When Ba3MgPt2O9 (P63/mmc) is calculated with r²SCAN, the energy above hull is 0.0 meV/atom, the cohesive energy is 4.97 eV/atom, the states at Fermi level is 0.40 per eV per atom, the unenhanced Sommerfeld coefficient is 14.2 mJ/(mol K²), the density is 7.76 g/cm³ and the formation energy with spin-orbit coupling is -2.012 eV/atom.
We ran r2SCAN, harmonic on CdV2O6 (cadmium metavanadate) (Pnma) and found that its ratio of the lowest phonon gap's upper edge to its lower (1 if there is no gap) by r2SCAN is 1.03, its zero-point energy by r2SCAN is 71.8 meV per atom and its vibrational entropy at 298 K by r2SCAN is 178.2 J/(mol K).
When CaCu4Sn2 (I4/mcm) is calculated with r²SCAN, the energy above hull is 24 meV/atom, the cohesive energy is 3.67 eV/atom, the states at Fermi level is 0.28 per eV per atom, the unenhanced Sommerfeld coefficient is 4.62 mJ/(mol K²), the density is 7.08 g/cm³ and the formation energy with spin-orbit coupling is -0.217 eV/atom.
We ran r²SCAN on Ti3NbZn2 (P4/mmm) and found that its energy above hull is 32 meV/atom, its cohesive energy is 4.05 eV/atom, its states at Fermi level is 0.63 per eV per atom, its unenhanced Sommerfeld coefficient is 9.00 mJ/(mol K²) and its density is 6.24 g/cm³.
When the (311) face of CrRh3 (Pm-3m) (4.5 Å thick layer) is calculated with PBEsol+DMFT, the electronic heat capacity coefficient γ is 19.676 mJ/(mol K²).
When CaFe2O4 (calcium ferrite) (Cmcm) is calculated with r2SCAN+U, the vibrational entropy (50 K) is 4.2 J/(mol K), the vibrational entropy (100 K) is 23.8 J/(mol K), the vibrational entropy (200 K) is 79.1 J/(mol K), the vibrational entropy (298 K) is 128.8 J/(mol K), the vibrational entropy (600 K) is 235.9 J/(mol K) and the vibrational entropy (1000 K) is 322.0 J/(mol K). When CaFe2O4 (Pnma) is measured, the standard entropy is 145.4 J/(mol K) (298.15 K, evaluated compilation).
When In2HfGeTe6 (P-3) is calculated with PET-MAD, harmonic, at constant volume, on a structure that the potential relaxed and DFT didn't, the harmonic heat capacity at 298 K by a learned potential is 242 J/(mol K).
We ran r2SCAN+U on Ce6WO12 (R-3) and found that its states at Fermi level is 0.96 per eV per atom, its unenhanced Sommerfeld coefficient is 43.1 mJ/(mol K²), its density is 6.98 g/cm³ and its states at Fermi level with spin-orbit coupling is 0.97 per eV per atom.
We ran PBEsol+DMFT on the (010) surface of Ni4InSb (Cmcm) (8.7 Å film) (remark: doubtful: the result may have an error that comes from the set-up or the analysis) and found that its electronic heat capacity coefficient γ is 12.024 mJ/(mol K²).
When NiGa:Co (5 Co_Ni per 10 Ni sites) is calculated with r²SCAN, the volume change on forming from the elements is -20.5 %, the heat of formation is -0.286 eV/atom and the energy above competing phases is 0.027 eV/atom.
When NbRuRhCu (Pmmm) is calculated with PBEsol+DMFT, the electronic heat capacity coefficient γ is 12.660 mJ/(mol K²).
When AgMn2SnCl8 (P2/m) is calculated with r2SCAN+U, the energy above hull is 74 meV/atom, the states at Fermi level is 0.06 per eV per atom, the unenhanced Sommerfeld coefficient is 1.7 mJ/(mol K²), the density is 3.53 g/cm³ and the formation energy with spin-orbit coupling is -1.228 eV/atom.
We ran r2SCAN+rVV10 on non-crystalline Sb–Te–S (16 at.% Sb, 57 at.% Te and 27 at.% S) (remark: a learned potential made the glass) and found that its vibrational entropy at 300 K is 5.54 k_B per atom and its zero-point energy is 22.7 meV/atom.
When ZrTiCu (P4/nmm) is calculated with PBEsol+DMFT, the electronic heat capacity coefficient γ is 4.794 mJ/(mol K²).
When ScNiZn (Cmcm) is calculated with r2SCAN, quasi-harmonic to first order, at constant pressure, with the electrons' part, if any, the heat capacity at constant pressure at 300 K by r2SCAN is 72.9 J/(mol K).
When Pa3O8 (P-62m) is calculated with r²SCAN, the energy above hull is 115 meV/atom, the cohesive energy is 7.36 eV/atom, the states at Fermi level is 0.52 per eV per atom, the unenhanced Sommerfeld coefficient is 13.4 mJ/(mol K²), the density is 7.87 g/cm³ and the formation energy with spin-orbit coupling is -3.609 eV/atom.
We ran r2SCAN+rVV10 on BiSn4S7 (Cm) and found that its energy above hull is 54 meV/atom, its cohesive energy is 3.62 eV/atom, its states at Fermi level is 0.33 per eV per atom, its unenhanced Sommerfeld coefficient is 9.2 mJ/(mol K²), its density is 5.18 g/cm³ and its formation energy with spin-orbit coupling is -0.424 eV/atom.
We ran PET-OMAD-S (machine-learned potential) on KCdSb (P4/nmm) and found that its lowest optical phonon at the zone centre (negative if imaginary) is 40.62 cm⁻¹, its mean linear thermal expansion coefficient at 300 K is 29.32 10⁻⁶/K, its thermal expansion coefficient across the c axis at 300 K is 31.70 10⁻⁶/K, its thermal expansion coefficient along the c axis at 300 K is 24.58 10⁻⁶/K, its mean Grüneisen parameter at 300 K is 1.512 and its heat capacity at constant pressure at 300 K is 76.38 J/(mol K).
When Li3CoC4 (Immm) is calculated with PBEsol+DMFT, the electronic heat capacity coefficient γ is 6.592 mJ/(mol K²).
When ordered TiGe0.75Si0.25 (P21/m) is calculated with r²SCAN, the energy above hull is 32 meV/atom, the cohesive energy is 5.04 eV/atom, the states at Fermi level is 0.22 per eV per atom, the unenhanced Sommerfeld coefficient is 1.06 mJ/(mol K²) and the density is 5.81 g/cm³.
We ran r2SCAN+DMFT at 600 K with a fixed double counting on YNiSn3 (Pbcm) and found that its magnetic ions' share of the states at the poorer edge of the gap by DMFT, taken as 0 if there is no gap or a wide band sets it is 0.00 % and its electronic heat capacity coefficient by DMFT is 5.25 mJ/(mol K²).
When W3Co3C (Fd-3m) is calculated with r²SCAN, the energy above hull is 95 meV/atom, the cohesive energy is 6.48 eV/atom, the states at Fermi level is 0.75 per eV per atom, the unenhanced Sommerfeld coefficient is 12.32 mJ/(mol K²), the density is 14.65 g/cm³ and the formation energy with spin-orbit coupling is 0.056 eV/atom.
We ran r2SCAN+U on cubic strontium nickelate (SrNiO3) and found that its isochoric heat capacity (50 K) is 21.5 J/(mol K), its isochoric heat capacity (100 K) is 58.0 J/(mol K), its isochoric heat capacity (200 K) is 94.5 J/(mol K), its isochoric heat capacity (298 K) is 108.5 J/(mol K), its isochoric heat capacity (600 K) is 120.5 J/(mol K) and its isochoric heat capacity (1000 K) is 123.0 J/(mol K).
When Fe12CoGe3 (Pm-3m) is calculated with r²SCAN, the vibrational entropy (50 K) is 34 J/(mol K), the vibrational entropy (100 K) is 133 J/(mol K), the vibrational entropy (200 K) is 328 J/(mol K), the vibrational entropy (298 K) is 469 J/(mol K), the vibrational entropy (600 K) is 736 J/(mol K) and the vibrational entropy (1000 K) is 938 J/(mol K).